Simulation summary

As2Te2S [R-3m], holes
functional: HSE06+SOC
(PF/τ)_max (300 K): 28 ×10¹⁰ W/(m K² s)
(PF/τ)_max (600 K): 74 ×10¹⁰ W/(m K² s)
(PF/τ)_max (900 K): 110 ×10¹⁰ W/(m K² s)

PdKRbCl₄ [Pmmm]
functional: r2SCAN+rVV10
formation energy per atom: -1.66 eV per atom

WPr₃O₆Cl₃ [P6₃/m]
functional: HSE06
remark: 4f levels left out
calculated bandgap energy: 4.51 eV
measured: optical gap = 3.34 eV (powder, diffuse reflectance)

YInSc₂N₄ [R-3m]
functional: HSE06
calculated bandgap energy: 1.72 eV

ZnTe(110) with a TaB₂(10-11) overlayer
functional: r2SCAN+rVV10
minimum distance across the interface d_min: 2.19 Å
interface dipole: -0.00758 eV

Nb₄Sr₅O₁₅ [P-3m1]
functional: r²SCAN
hole effective mass mh* in the (001) plane: 2.7 m_0
c-axis hole mass mh,c: 6.2 m_0

Cu2CdSiSe4 [Pmn21], +2% uniaxial strain along [010]
functional: HSE06
longest center-to-vertex distance in the Se coordination polyhedron: 2.684 Å
average strain perpendicular to the loading direction: -0.574 %

GaAl₄N₅ [Immm], -1.2% isotropic strain within the (001) plane
functional: r²SCAN
lowest optical phonon frequency at Γ (imaginary shown as negative): 176.7 cm-1
average high-frequency dielectric constant: 5.085
n∞ (orientational average): 2.255

InCuDy [P-62m]
functional: r²SCAN
free-carrier plasma frequency: 3.63 eV
vF,rms: 5.32 ×10⁵ m/s
ρλ: 20.4 ×10⁻¹⁶ Ω m²
minimum plasma energy ħω_p: 2.43 eV
largest principal value of ωp: 5.27 eV
ρλ product along the best axis: 10.3 ×10⁻¹⁶ Ω m²

ZnCd₂Hg₂Te₅ [I-4m2], 300 K
functional: r2SCAN+rVV10
κL along a: 0.82 W/mK
lattice contribution to the b-axis thermal conductivity: 0.82 W/mK
κ_lat (c axis): 0.50 W/mK

Nb12CrAl5C6 [P-62m], double counting: fixed, bands: r2scan, kelvin: 600
functional: r2SCAN+DMFT at 600 K with a fixed double counting
magnetic-ion share of the DMFT DOS at the gap edge where that share is smaller (0 if gapless or if a wide band sets the gap): 0.00 %

Sc₅AsSe₅ [C2/m]
functional: r²SCAN
unscreened plasma frequency ωp from the r²SCAN functional: 3.46 eV
r2SCAN square-wire resistivity ρ (w = 8 nm, T = 300 K): 39.3 μΩ·cm
electrical resistivity due to phonon scattering at 77 K, calculated with Ziman's formula and the r2SCAN functional: 3.37 μΩ·cm
Drude relaxation time at 300 K (r2SCAN): 14.4 fs
r2SCAN phonon-limited TCR at 300 K: 0.378 % per K
resistivity ratio of the least conductive to the most conductive direction at the r2SCAN level: 1.43

TiMnO₄ [P2/c]
functional: r2SCAN+U
average QTAIM charge of Mn: 2.06 e
average QTAIM charge of Ti: 2.41 e
average QTAIM charge of O: -1.12 e

SnKSb [P6₃mc]
functional: r2SCAN+rVV10
1D u_rms(K) at 298 K: 0.169 Å
1D u_rms(Sn) at 298 K: 0.140 Å
1D u_rms(Sb) at 298 K: 0.139 Å

MgCaRb₂F₆ [Fm-3m]
functional: PBEsol
bulk modulus K: 62 GPa

Au₃PdNi [Cm]
functional: PBEsol
G: 43 GPa
elastic modulus: 121 GPa

ReCuF₆ [P-1]
functional: r²SCAN
separation of the two highest valence bands in the VBM spin channel: 0.01 eV

P6/mmm MgB2(0001) on Fd-3m HfMo2(111)
functional: r2SCAN+rVV10
work of interfacial separation: 7.83 J m-2
minimum distance across the interface d_min: 2.38 Å
work function difference (MgB₂ minus HfMo₂): 2.26 eV

Zn₂BeSi₃As₆ [C2]
functional: r²SCAN
formation energy per atom: -0.28 eV per atom

DyLa₃O₆ [R-3]
functional: HSE06
remark: 4f levels left out
calculated Eg (direct): 5.34 eV

TiZrSbAs [P-3m1]
functional: r²SCAN
mean imaginary dielectric constant ε₂ due to interband transitions at wavelengths of 800 to 2500 nm: 33

Ca₀.₇₅Ba₀.₂₅MoO₄ [I4₁/a], random mixed crystal
functional: r²SCAN
atomic volume: 13.9 Å³/atom

Al₃Pd₂Ti [P4/mmm]
functional: r²SCAN
Ti 3d partial density of states at the Fermi level per eV per Ti atom: 0.98
Pd 4d partial density of states at the Fermi level per eV per Pd atom: 0.19
Al 3p partial density of states at the Fermi level per eV per Al atom: 0.23

AuKC₂ [P4/mmm]
functional: r²SCAN
electron effective mass in the ab plane: 0.70 m_0
me* along c: 0.24 m_0

FrAs₄O₆Br [P6/mmm]
functional: r2SCAN+rVV10
electric field gradient Vzz at O: 10.3 ×10²¹ V/m²
oxygen electric field gradient (EFG) asymmetry parameter: 0.89
modulus of the oxygen nuclear quadrupole coupling e²Qq/h: 6.38 MHz
highest pure quadrupole resonance frequency of oxygen: 1.72 MHz
electric field gradient Vzz at Br: 0.42 ×10²¹ V/m²
bromine electric field gradient (EFG) asymmetry parameter: 0.00

pyrite-type CdS₂, self-localized electron
functional: r²SCAN
polaron binding energy: 0.65 eV
level depth from the CBM (E_CBM − E): 1.68 eV
lattice distortion energy: 1.03 eV
activation energy for hopping: 0.60 eV

YCuGa5 [P4/mmm]
functional: HSE06
lowest optical phonon frequency at Γ (imaginary shown as negative): 69.32 cm-1

TlLa3O6 [Cmc21]
functional: r²SCAN
electric field gradient Vzz at Tl: -23.6 ×10²¹ V/m²
thallium electric field gradient (EFG) asymmetry parameter: 0.57

V₄Ag₂SrO₁₂ [P4/nbm], V 2p core electrons, reference: vanadium, in space group 229
functional: r²SCAN
EB measured from E_VBM: 514.84 eV
core-level shift: 2.74 eV
initial-state BE shift: 1.14 eV
core-level shift due to final-state effects: 1.60 eV

CaLa3In2 [Pmma]
functional: r²SCAN
average QTAIM charge of Ca: 1.19 e
average QTAIM charge of La: 0.95 e
average QTAIM charge of In: -2.02 e

FeP₂(010) with a hexagonal CdSe(10-10) overlayer
functional: r2SCAN+rVV10
work of interfacial separation: 0.60 J m-2
minimum distance across the interface d_min: 2.33 Å
interface dipole: -0.57 eV

NiAg₂F₅ [Pbam]
functional: HSE06
calculated bandgap energy: 0.00 eV